Computed values

| Crystal | Symmetry | Case | Theory | Remark | Result | measured |
|---|---|---|---|---|---|---|
| SnTe | Pnma | - | r²SCAN+rVV10 | - | mean atomic volume 32 Å3/atom | SnTe (Fm-3m): volume 31.11 Å³/atom (diffraction) |
| Tl3BiSe3 | R3m | - | r²SCAN | - | CBM effective mass 0.38 m0 | - |
| V6WMo | Amm2 | - | GGA-PBEsol | - | frequency of the lowest Γ-point optical mode (negative values denote imaginary frequencies) 152.9 cm^-1; electron-phonon coupling constant λ 0.704; electron mean free path (EMFP) at 300 K 3.302 nm | - |
| Cs3TaSe4 | I-42m | - | PET-OMAD-S (machine-learned potential) | - | mean atomic volume 49 Å3/atom | - |
| LaPd6Al4 | P-6m2 | - | r²SCAN | - | L* (CIELAB colour) 76; a* (CIELAB colour) 1; CIELAB b* -1; chroma (C*ab) 1 | - |
| BeHgSi2As4 | I-4 | - | r²SCAN | - | formation energy per atom -0.1 eV atom⁻¹ | - |
| TaSi3C4 | R3m | - | SevenNet-l3i5 (machine-learned potential) | - | VRH shear modulus G 93.63 GPa; VRH Young's modulus 241.1 GPa; elastic stiffness c11 353.4 GPa; elastic stiffness c12 118.5 GPa; elastic stiffness c13 92.03 GPa; elastic stiffness c33 392.7 GPa | - |
| hexagonal WSi2 | - | C substituting for Si (C_Si), growth conditions most conducive to defect formation | r²SCAN with HSE06 band edges | - | E_f(q = -2, EF = E_VBM) 4.49 eV; E_f(q = -4, EF = E_VBM) 4.96 eV | - |
| CsLiPbBr4 | P21/m | - | r²SCAN+rVV10 | - | electron effective mass for density of states calculations 6.0 m0; CB effective density of states at 300 K 3.7e+20 cm⁻³; energy distance from the lowest conduction band to the next 0.00 eV; hole effective mass 2.3 m0; valence-band density-of-states effective mass 4.1 m0; hole effective density of states (Nv) at 300 K 2.1e+20 cm⁻³ | - |
| RbPdSe | C2/m | - | r²SCAN+rVV10 | - | mean Bader basin volume V_Bader of Rb 28.6 Å3; mean Bader basin volume V_Bader of Pd 23.1 Å3; mean Bader basin volume V_Bader of Se 33.7 Å3 | - |
| Pt2Pd4In | C2/m | (110) slab, 10.7 Å slab | WC | - | vacuum work function 4.8 eV | - |
| UB4O8 | C2/c | - | r²SCAN+U | - | G-modulus 120 GPa; tensile modulus 292 GPa; Poisson ratio (ν) 0.21; ρ 6.11 g/cc; B 167 GPa; AU 0.20 | - |
| CsCuCl6 | P-1 | - | r²SCAN+rVV10 | - | distance to the convex hull 55 meV per atom; atomization energy per atom 2.55 eV atom⁻¹; ρ 2.97 g/cc | - |
| Ba2Co(SeO3)2Cl2 | Pnnm | - | r²SCAN+U | - | electron effective mass for density of states calculations 18 m0; CB effective density of states at 300 K 2e+21 cm⁻³; energy of the next same-spin conduction band above the lowest conduction band 0.00 eV; hole effective mass 17 m0; valence-band density-of-states effective mass 13 m0; hole effective density of states (Nv) at 300 K 1.1e+21 cm⁻³ | - |
| Ca3Au2Cd2Sb4 | P-3m1 | same cell size and shape as Ca3Au2Zn2Sb4 | r²SCAN | - | average nearest-neighbour interatomic distance 2.878 angstrom; average distance from the Cd site to its 4 nearest neighbors 2.870 angstrom | - |
| FeNbF6 | P-1 | - | r²SCAN+U | - | elastic stiffness C24 16.5 GPa; elastic stiffness C25 1.1 GPa; elastic stiffness C26 -4.1 GPa; elastic stiffness C34 -0.3 GPa; elastic stiffness C35 -0.3 GPa; elastic stiffness C36 -1.4 GPa | - |
| amorphous Ge0.8Si0.2O2 on GaN | - | - | r²SCAN with hybrid band edges | a learned potential made the glass; this method failed a lab check: barrier for electrons | conduction band discontinuity (barrier for electrons) 1.395 eV | - |
| PdPtCu3 | C2/m | - | r²SCAN | - | imaginary part of the interband dielectric function at 0.5 eV 51; imaginary part of the interband dielectric function at 0.75 eV 42; imaginary part of the interband dielectric function at 1 eV 40; imaginary part of the interband dielectric function at 1.25 eV 39; imaginary part of the interband dielectric function at 1.5 eV 29; imaginary part of the interband dielectric function at 2 eV 18 | - |
| AcPS | Pnma | - | r²SCAN+rVV10 | - | minimum P–P interatomic distance 2.24 angstrom; dNN(Ac–S) 2.98 angstrom | - |
| γ-Sr2GeSe4 | - | - | r²SCAN | - | frequency of the lowest Γ-point optical mode (negative values denote imaginary frequencies) 32.20 cm^-1; average high-frequency dielectric constant 5.408; static refractive index n(0) averaged over directions 2.325 | - |
| Rh2WGa | P4/mmm | - | r²SCAN | - | mean atomic volume 14 Å3/atom | - |
| K2Sr2PuO6 | C2/m | - | r²SCAN+U | - | magnetic moment 0.2 Bohr magnetons per atom | - |
| SmRhSi3 | I4mm | (100) slab, terminated by SmRhSi3 over SmRhSi3 | r²SCAN | - | vacuum work function 4.0 eV | - |
| mitrofanovite Pt3Te4 | - | - | HISS | - | D(E) averaged from about 0.4 eV below to about 0.4 eV above EF 0.256 states/eV per atom | - |
| Al2GaPAs2 | Imm2 | +6.75% shear strain between [100] and [001] | GGA-PBEsol | - | average nearest-neighbour interatomic distance 2.381 angstrom; minimum distance from Al to its nearest neighbors 2.368 angstrom; maximum first-shell bond length around aluminum 2.480 angstrom | - |
| CdI2-type HfTe2 | - | Mg substituting for Hf (Mg_Hf), Mg doping level: 25% | r²SCAN+rVV10 | - | D(E) averaged from about 0.4 eV below to about 0.4 eV above EF 0.453 states/eV per atom | - |
| Sc2BaSnO6 | R3 | - | GGA-PBEsol | - | VRH shear modulus G 64.83 GPa; VRH Young's modulus 168.6 GPa; elastic stiffness c11 256.7 GPa; elastic stiffness c12 103.8 GPa; elastic stiffness c13 85.97 GPa | - |
| Mg2HfAl5 | I4/mmm | - | r²SCAN | - | calculated band gap 0.0 eV | - |
| BaMnH9 | P63/mmc | - | r²SCAN | - | mean atomic volume 9 Å3/atom | - |
| Pnma Cr3C2(001) on Cmc21 Rb2Se3(010) | - | - | r²SCAN+rVV10 | - | shortest nearest-neighbour distance across the interface 2.37 angstrom; interface dipole potential 2.29 eV | - |
| LiPdAu | Imma | (1+1) SL | BLYP | - | mean atomic volume 19 Å3/atom | - |
| CrV(PO4)2F2 | P-1 | at T = 300 K | r²SCAN+U | - | upper cut-off frequency enclosing 50% of the integrated spectral thermal conductivity κ(ω) for 100 nm grains 102 cm^-1; upper cut-off frequency enclosing 90% of the integrated spectral thermal conductivity κ(ω) for 100 nm grains 337 cm^-1 | - |